Gallium's ionization energy is 579 kJ/mol.

The ionization energy of the germanium atom is 762 kJ/mol.

What is the ionization energy of arsenic? It is 944 kJ/mol.

In the gas phase, selenium has an ionization energy of 941 kJ/mol as a free atom.